formula	space group	system	theory	remark	result	experiment
BaB4O6F2	P2_1/c	-	HSE	-	calculated minimum direct energy gap 8.64 eV; calculated band gap in the presence of spin-orbit coupling 8.52 eV	-
Pt3SrGe	Cmcm	-	r²SCAN	-	bulk modulus K 135 GPa	-
Y6BaSi3B6O24F2	P3m1	-	G0W0 with spin-orbit coupling	-	calculated Eg 8.16 eV	-
Ir2Zr (110)	Fd-3m	Ir termination above ZrIr	r²SCAN	-	work function φ 4.80 eV	-
orthorhombic CoYO3	-	Co vacancy defect	r2SCAN with HSE06 band edges	further charges may be stable	no. of unpaired electrons for defect charge -1 0.00; no. of unpaired electrons for defect charge -2 1; no. of unpaired electrons for defect charge -3 0.00	-
CsCuC2	P42/mmc	-	PET-OMat-S+D3(BJ) (machine-learned potential)	-	single-crystal elastic constant C11 149.9 GPa; single-crystal elastic constant C12 1.78 GPa; single-crystal elastic constant C13 5.92 GPa; single-crystal elastic constant C33 17.64 GPa; single-crystal elastic constant C44 0.59 GPa	-
Sr on CdS(000-1)	-	-	r2SCAN with HSE06 band edges	this method failed a lab check: a barrier's change between two contacts on one III–V crystal; this method failed a lab check: a barrier's change between two nitrides or other such compounds on Si or Ge	Schottky barrier height for electrons -0.53 eV; Schottky barrier height for holes 2.69 eV	-
Be2RbF5	C2	at 300 K	r²SCAN	-	median group velocity of heat-carrying phonons along the direction of highest thermal conductivity 1.6 km/s	-
Nb2MgO4	Pbcm	holes	r2SCAN + spin-orbit coupling	-	peak τ-scaled power factor σS²/τ at 300 K 3.5 ×10¹⁰ W/(m K² s); peak τ-scaled power factor σS²/τ at 600 K 9.8 ×10¹⁰ W/(m K² s); peak τ-scaled power factor σS²/τ at 900 K 18 ×10¹⁰ W/(m K² s)	-
ZrPbO3	Pba2	-	r²SCAN	-	electron effective mass m* 0.38 m0	-
LaRh(010) on Pd(110)	-	-	r2SCAN+rVV10	-	interfacial work of separation 3.64 J/m2; shortest nearest-neighbor distance across the interface 2.73 Å; interfacial contact potential -1.99 eV	-
SrAuGe3	I4mm	-	HSE	-	min. optical phonon freq. at Γ (imag. as negative) 73.02 cm-1	-
In2NaRbBr6	R3	-	r2SCAN+rVV10	-	distance to the convex hull 64 meV/atom; atomization energy per atom 2.89 eV/atom; D_calc 3.96 g/cm3	-
C26H18Br4CuN4O2	P-1	-	r2SCAN+rVV10	-	effective density of states in the valence band at 300 K 2.3e+20 per cm³; separation of the two highest valence bands in the VBM spin channel 0.17 eV; ΔE to VB top of opposite spin 0.01 eV	-
orthorhombic TiLaO3	Pnma	-	r2SCANh	-	calculated Eg 1.25 eV	band gap = 0.2 eV (300 K, optical conductivity)
Rb2PbPuBr8	P2/m	-	r2SCAN+U	-	rubidium electric field gradient (Vzz) -3.58 ×10²¹ V/m²; electric field gradient asymmetry η at the rubidium nucleus 0.38; unsigned quadrupole coupling constant (QCC) of Rb 11.6 MHz; Rb NQR frequency ν_NQR (highest line) 5.92 MHz; lead electric field gradient (Vzz) -37.0 ×10²¹ V/m²; electric field gradient asymmetry η at the lead nucleus 0.24	-
K2Ag2NpTe4	C2/m	-	r2SCAN+rVV10	-	VBM-referenced center of mass of the occupied Np 5f partial DOS -1.25 eV; per-atom electron population of the occupied Te(5s) states 1.7; VBM-referenced center of mass of the occupied Te 5s partial DOS -10.73 eV; per-atom electron population of the occupied Te(5p) states 4.7; VBM-referenced center of mass of the occupied Te 5p partial DOS -2.16 eV	-
In2YCa	P4/mmm	-	r²SCAN	-	per-atom electron population of the occupied Y(4d) states 2.1; normalized first moment of the occupied Y 4d projected density of states about EF -1.99 eV; per-atom electron population of the occupied In(5s) states 1.3; normalized first moment of the occupied In 5s projected density of states about EF -5.62 eV; per-atom electron population of the occupied In(5p) states 2.5; normalized first moment of the occupied In 5p projected density of states about EF -1.91 eV	-
Bi2SnPd8	C2/m	-	r²SCAN	-	Pd-4d N(EF) per eV per Pd atom 0.28; Sn-5s N(EF) per eV per Sn atom 0.13; Sn-5p N(EF) per eV per Sn atom 0.31; Bi-6s N(EF) per eV per Bi atom 0.067; Bi-6p N(EF) per eV per Bi atom 0.49	-
YPtGa6	P4/mmm	-	r²SCAN	-	modulus of rigidity 22.5 GPa; elastic modulus 62.5 GPa; Poisson's ratio ν 0.39; D_calc 7.93 g/cm3; modulus of hydrostatic compression 94.0 GPa; Ranganathan–Ostoja-Starzewski anisotropy index 0.43	-
orthorhombic HfSrO3	Pnma	-	G0W0@r2SCAN	-	G0W0-corrected r2SCAN minimum direct band gap 6.56 eV; energy difference between the lowest direct and fundamental quasiparticle gaps (G₀W₀, r²SCAN starting point) 0.04 eV	HfSrO3 (Pnma): band gap = 6.1 eV (film, spectroscopic ellipsometry)
GaFe	Cmcm	-	PBEsol+SOC	not the ground state	net magnetic moment μ 0.95 μB per atom	-
SnTe5	-	slab cut parallel to the (100) plane, about 11 Å thick, with Se for the outermost Te	r²SCAN	-	near-Fermi-level density of states (DOS, window half-width ≈ 0.2 eV) 0.606 states/eV per atom	-
NiTa4P	I422	-	r²SCAN	-	Bader partial charge averaged over Ta sites 0.71 e; Bader partial charge averaged over Ni sites -1.18 e; Bader partial charge averaged over P sites -1.67 e	-
ZrCoCa2O6	P2_1/c	-	r2SCAN+U	-	elastic modulus c11 287 GPa; elastic modulus c12 140 GPa; elastic modulus c13 109 GPa; elastic modulus c22 287 GPa; elastic modulus c23 109 GPa; elastic modulus c33 319 GPa	-
LaTe2O5Br	I4/mmm	-	r2SCAN+rVV10	-	volume per atom 15.3 Å^3/atom	-
Pb6Sb2O13	Imm2	-	r²SCAN	-	antimony electric field gradient (Vzz) 6.88 ×10²¹ V/m²; electric field gradient asymmetry η at the antimony nucleus 0.29; unsigned quadrupole coupling constant (QCC) of Sb 90.4 MHz; Sb NQR frequency ν_NQR (highest line) 26.7 MHz	-
RuO2	Pa-3	Ru-site Hf, 1 in 8	r²SCAN	-	near-Fermi-level density of states (DOS, window half-width ≈ 0.4 eV) 0.556 states/eV per atom	-
C2H6Hg	P2_1/c	at 1 GPa	DD-r2SCANH	-	calculated Eg 6.71 eV	-
VAgBaNaSe4	I-4	-	SevenNet-0 (machine-learned potential)	-	min. optical phonon freq. at Γ (imag. as negative) 31.86 cm-1	-
Sn2Al3PtSc3	P-62m	-	r²SCAN	-	per-atom electron population of the occupied Sc(3d) states 1.9; normalized first moment of the occupied Sc 3d projected density of states about EF -2.23 eV; per-atom electron population of the occupied Pt(5d) states 9.0; normalized first moment of the occupied Pt 5d projected density of states about EF -4.71 eV; per-atom electron population of the occupied Al(3p) states 2.3; normalized first moment of the occupied Al 3p projected density of states about EF -4.10 eV	-
AlZn5	C2/m	-	r²SCAN	-	R(450 nm) 77 %; R(550 nm) 82 %; R(633 nm) 94 %; R(650 nm) 94 %	-